Calculated properties

## ordered Ba0.75Sr0.25F2 [I4/mmm, tetragonal]
r2SCAN results
conduction-band Fröhlich electron–phonon coupling constant: 4.17
electron-polaron binding energy Eb: 192 meV
polaronic electron mass: 1.5 m0
average LO phonon energy: 43 meV

## Y5Co2Pt [Fmmm, orthorhombic], Fe_Co center, 1/8 substitution
HSE06 results
substitutional energy: 1.34 eV

## Zn2Ag2Al [I4/mmm, tetragonal]
PET-MAD-S 1.6 (machine-learned potential) results
VRH shear modulus G: 21.73 GPa
Hill-averaged Young's modulus: 60.22 GPa
elastic constant C11: 143.8 GPa
elastic constant C12: 59.98 GPa
elastic constant C13: 66.45 GPa
elastic constant C33: 118.2 GPa

## LiLa2AuO2Te2 [P-4m2, tetragonal], ε_biax = +1.5% in the (001) plane
PBEsol results
softest optical mode frequency at q = 0 (negative if unstable): 36.93 cm-1

## monoclinic Pt3Si(10-1) on cubic Ge(110)
r2SCAN+rVV10 with HSE06 band edges results
remark: this method failed a lab check: a barrier's change between two metals on one substrate
electron injection barrier: 0.51 eV
hole injection barrier: 0.16 eV

## CaY2AlN [P4/mmm]
r2SCAN results
average Bader volume of Ca: 13.8 Å^3
average Bader volume of Y: 17.8 Å^3
average Bader volume of Al: 44.3 Å^3
average Bader volume of N: 16.7 Å^3

## FrAgGeO3 [C2/m, monoclinic]
r2SCAN results
energy above the ground-state hull: 29 meV atom⁻¹
volumetric mass density: 5.46 g cm⁻³
ΔEf with SOC: -1.381 eV/atom

## PdAg6Au2 [C2/m, monoclinic]
r2SCAN results
ħω_p: 7.54 eV
√⟨v_F²⟩: 12.1 ×10⁵ m/s
figure of merit ρ0λ: 10.6 ×10⁻¹⁶ Ω m²
ħω_p,min: 7.35 eV
largest principal value of ωp: 7.68 eV
ρλ product along the best axis: 10.3 ×10⁻¹⁶ Ω m²

## LiCoAlF6 [P42nm, tetragonal]
r2SCAN+U results
occupation n_3d per Co atom: 7.1
VBM-referenced center of mass of the occupied Co 3d partial DOS: -1.99 eV
occupation n_3p per Al atom: 0.5
VBM-referenced center of mass of the occupied Al 3p partial DOS: -5.31 eV
occupation n_2p per F atom: 5.7
VBM-referenced center of mass of the occupied F 2p partial DOS: -3.99 eV

## ScPtP [Pnma]
r2SCAN results
reflectivity (450 nm): 48 %
reflectivity (550 nm): 49 %
reflectivity (633 nm): 50 %
reflectivity (650 nm): 49 %

## ZrTa2C2 [Immm, orthorhombic]
r2SCAN results
density of states at the Fermi level: 0.29 per eV per atom

## EuAg [Pnma, orthorhombic]
PET-OMat-S (machine-learned potential) results
mean atomic volume: 29.5 Å³ per atom
experiment: volume 29.95 Å³/atom (diffraction)